Calculated properties

Task: estimate the PBEsol+DMFT result for Co4Pt3 [I4/mmm].
Answer: electronic heat capacity coefficient γ 165.13 mJ/(mol K²)

Q: What does PBEsol+DMFT give for the W-Ru compound W2Ru [Cmmm]?
A: The electronic heat capacity coefficient γ is 5.682 mJ/(mol K²).

Q: What does PBEsol+DMFT give for the scandium ruthenium boride ScRu3B2 [P6/mmm]?
A: The electronic heat capacity coefficient γ is 9.390 mJ/(mol K²).

Task: estimate the PBEsol+DMFT result for HfNb2In [P4/mmm].
Answer: electronic heat capacity coefficient γ 11.312 mJ/(mol K²)

Q: What does PBEsol+DMFT give for the Ni-Cu-Zn compound Ni6Cu2Zn [Fmmm]?
A: The electronic heat capacity coefficient γ is 68.031 mJ/(mol K²).

Task: estimate the PBEsol+DMFT result for VWS2Se2 [P-3m1].
Answer: electronic heat capacity coefficient γ 13.308 mJ/(mol K²)

Task: estimate the PBEsol+DMFT result for L21 ZrPd2Al (biaxially strained by +1% in the (001) plane).
Answer: electronic heat capacity coefficient γ 6.264 mJ/(mol K²)

Task: estimate the PBEsol+DMFT result for TaTiNi2 [P4/mmm].
Answer: electronic heat capacity coefficient γ 16.024 mJ/(mol K²)

Task: estimate the PBEsol+DMFT result for palladium ditelluride (PdTe2) [P-3m1].
Answer: electronic heat capacity coefficient γ 3.441 mJ/(mol K²)
Measurements on it find a Sommerfeld coefficient of 6 mJ/(mol K²) (from 0.4 to 3 K, from the normal state's heat capacity, on a single crystal).

Task: estimate the PBEsol+DMFT result for Hf2VS6 [R-3] (-1.5% biaxial strain in the (0001) plane).
Answer: electronic heat capacity coefficient γ 35.424 mJ/(mol K²)

Q: What does PBEsol+DMFT give for the magnesium rhodium silver boride MgRh2AgB [P4/mmm]?
A: The electronic heat capacity coefficient γ is 1.535 mJ/(mol K²).

Task: estimate the PBEsol+DMFT result for the Mo-Co-Cu compound Mo3Co3Cu [R3m] (12 GPa).
Answer: electronic heat capacity coefficient γ 26.166 mJ/(mol K²)

Q: What does PBEsol+DMFT give for the zirconium titanium nitride ZrTiN2 [I4_1/amd]?
A: The electronic heat capacity coefficient γ is 4.728 mJ/(mol K²).

Task: estimate the PBEsol+DMFT result for spinel ZnTi2O4 (biaxially strained by +1% in the (111) plane).
Answer: electronic heat capacity coefficient γ 26.012 mJ/(mol K²)

Task: estimate the PBEsol+DMFT result for Ni3PtAg5 [Imm2].
Answer: electronic heat capacity coefficient γ 45.900 mJ/(mol K²)

Q: What does PBEsol+DMFT give for the Ti-Pt-Cu compound TiPtCu2 [Cmcm]?
A: The electronic heat capacity coefficient γ is 10.716 mJ/(mol K²).